* C$_{8}$H$_{6}$O$_{4}$ in P$\bar{1}$: r2SCAN+rVV10 energy above hull 240 meV/atom, cohesive energy 5.25 eV/atom, density 1.69 g/cm³
* BaFe(BO$_{3}$)$_{2}$ in P$\bar{1}$: r2SCAN+U elastic constant (C45) 0.8 GPa, elastic constant (C46) -19.0 GPa, elastic constant (C56) -17.3 GPa
* FeSbSe in P2$_{1}$/c: r2SCAN+SOC (remark: The undoped crystal's own electrons and holes change the coefficient by 10 μV/K or more up to 10¹⁹ per cm³ at 600 K and up to 10²⁰ at 900 K, and the second set's often at heavier doping and lower temperature too. Those values, of which some even have their sign reversed, hang on the gap, and on giving electrons and holes the same relaxation time. r2SCAN usually makes a gap too narrow) undoped Seebeck coefficient (600 K) -69 μV/K, undoped Seebeck coefficient (900 K) -160 μV/K
* TiSnBO$_{3}$N in P3: r²SCAN density 3.71 g/cm³, energy above competing phases 14 meV/atom, cohesive energy 6.13 eV/atom
* Li$_{4}$MnBr$_{6}$F in F$\bar{4}$3m: r2SCAN+U+rVV10 field gradient's asymmetry (Br) 0.74, quadrupole coupling size (Br) 197 MHz, highest NQR line (Br) 107 MHz, field gradient Vzz (F) 0.00 ×10²¹ V/m²
* V9Au2Al in Pmmm: r²SCAN mean Bader basin volume (V) 12.4 Å³, mean Bader basin volume (Au) 22.8 Å³, mean Bader basin volume (Al) 15.3 Å³
* Ba3Ga8 in Immm: r²SCAN (remark: metallic, and in good metals electrons carry most of the heat) bulk over shear modulus 1.43, longitudinal sound speed 3.91 km/s, transverse sound speed 2.36 km/s, mean sound speed 2.60 km/s, Debye temperature 262 K, minimum lattice thermal conductivity 0.55 W/(m K)
* HfMoFe in Imma: r²SCAN states at the Fermi level per eV per atom of its element (Hf 5d) 0.55, states at the Fermi level per eV per atom of its element (Mo 4d) 0.68, states at the Fermi level per eV per atom of its element (Fe 3d) 0.54
* NaLiMgS$_{2}$ in P3m1: GGA-PBEsol lowest optical phonon at the zone centre (negative if imaginary) 117.0 cm⁻¹, mean electronic relative permittivity 4.044, mean lattice thermal conductivity at 300 K 3.499 W/(m K), lattice thermal conductivity across the c axis at 300 K 4.173 W/(m K), lattice thermal conductivity along the c axis at 300 K 2.152 W/(m K), mean lattice thermal conductivity at 300 K with a single isotope of each element 3.517 W/(m K)
* Ag2S3 in C2/c: HSE net moment 0.0 μB per atom
* MgBeZn2Se4 in R3m, on the lattice of MgBeZn2S4: r²SCAN lowest optical phonon at the zone centre (negative if imaginary) 19.93 cm⁻¹
* Mg$_{4}$ZnO$_{5}$ in C2/m, point defect Li$_{\mathrm{Zn}}$: r2SCAN with HSE06 band edges (remark: further charges may be stable) transition level above valence band (0/-1) 0.78 eV, transition level below conduction band (0/-1) 4.62 eV
* NiRhO$_{4}$ in I4$_{1}$md: r2SCAN+U volume 10 Å³ per atom
* CsTaN2 in I-42d: r²SCAN density 6.628 g/cm³, mean distance to the nearest neighbour 2.298 Å, lattice constant a 6.222 Å, lattice constant c 8.849 Å, mean distance from the Cs site to its 4 nearest neighbours 3.392 Å
* Cs$_{2}$Sn$_{2}$Se$_{2}$S in C2/m: r2SCAN+rVV10 volume 34 Å³ per atom
* Rh$_{3}$IrIn$_{4}$ in P4/mmm: r²SCAN resistivity times mean free path along worst axis 20.8 ×10⁻¹⁶ Ω m²
* Al$_{2}$PtPd in P4/mmm, on the lattice of Mg2PtPd: HSE density of states within about 0.2 eV of the Fermi level 0.342 states/eV per atom, mean Fermi velocity 8.799 10⁵ m/s
* YCo$_{4}$Si in P$\bar{6}$m2: r2SCAN+SOC magnetic anisotropy constant 1.13 MJ/m³, magnetic anisotropy field 3.6 T, magnetic hardness parameter 1.52, bound on the energy product 123 kJ/m³, spin magnetisation 0.79 T [experiment: YCo4Si (alloy, P6/mmm): saturation moment per atom = 0.4491 μB (5 K, SQUID saturation magnetisation)]
* AgAuP3 in C2/m: r2SCAN+SOC (remark: The undoped crystal's own electrons and holes change the coefficient by 10 μV/K or more up to 10¹⁸ per cm³ at 300 K, up to 10¹⁹ at 600 K and up to 10²⁰ at 900 K, and the second set's often at heavier doping and lower temperature too. Those values, of which some even have their sign reversed, hang on the gap, and on giving electrons and holes the same relaxation time. r2SCAN usually makes a gap too narrow. HSE06 gives these bands a gap of 0.56 eV) undoped conductivity over relaxation time (third, 300 K) 0.021 ×10¹⁸ per Ω m s, undoped conductivity over relaxation time (third, 600 K) 0.32 ×10¹⁸ per Ω m s, undoped conductivity over relaxation time (third, 900 K) 1.0 ×10¹⁸ per Ω m s
* calcium acid pyrophosphate in C2/c, point defect Li$_{\mathrm{Ca}}$: HSE (remark: further charges may be stable) transition level above valence band (0/-1) 1.37 eV, transition level below conduction band (0/-1) 6.33 eV
* GaF2 in C2/c: r²SCAN mean electron mass 0.58 electron masses
* potassium hydrosulfide in Pmc2$_{1}$: GW (G0W0@r2SCAN) theoretical band gap 5.8 eV
* rock-salt lead telluride, at 300 K: r2SCAN+rVV10 median free path (heat carriers) 4.8 nm, median speed (heat carriers) 1.5 km/s, median lifetime (heat carriers) 3.0 ps
* KTlTe$_{5}$ in Cm: r2SCAN+rVV10 interband ε2 (3 eV) 11, interband ε2 (5 eV) 4.6
* Fr6At2Br3 in C2/m: r2SCAN+rVV10 mean Bader charge (Fr) 0.75 e, mean Bader charge (At) -0.82 e, mean Bader charge (Br) -0.87 e
* Y$_{3}$Pt$_{3}$Al$_{8}$ in C2/m: r²SCAN colour CIELAB (L*) 78, colour CIELAB (a*) 2, colour CIELAB (b*) 2, colour CIELAB (C*) 2
* Na2UPuN4 in P2/m: r²SCAN mean Bader basin volume (Na) 9.0 Å³, mean Bader basin volume (U) 15.9 Å³, mean Bader basin volume (Pu) 17.6 Å³, mean Bader basin volume (N) 16.9 Å³
* Bi$_{2}$Mn$_{2}$O$_{3}$Se$_{2}$ in I4/mmm: r²SCAN largest atomic moment 3.80 μB, magnetisation 0.00 T, lead of parallel spins over the best other order -226 meV per magnetic atom
* CoSi(BO$_{3}$)$_{2}$ in R$\bar{3}$: r2SCAN+U highest phonon frequency 1426 cm-1, highest longitudinal phonon frequency at gamma 1426 cm-1, mean phonon frequency 603 cm-1, Debye temperature of the mean phonon frequency 1156 K, widest phonon gap 249 cm-1, zero point energy 112.1 meV/atom
* CdCl2-type CoCl2 in R-3m: r2SCAN+U+rVV10 density 3.44 g/cm³ [experiment: density = 3.356 g/cm³ (given as specific gravity)]
* amorphous Ga$_{40}$O$_{60}$, point defect Zn$_{\mathrm{Ga}}$, mean over sites, Fermi level at the valence band's top, against hcp Zn and α-Ga: r²SCAN (remark: the same calculation in HSE06 failed its lab check; a learned potential made the glass) formation energy (charge 0) 2.77 eV, formation energy (charge -1) 3.24 eV
* SnSi$_{6}$C in P3m1, at 15 GPa: HSE lowest optical phonon at the zone centre (negative if imaginary) -28.02 cm⁻¹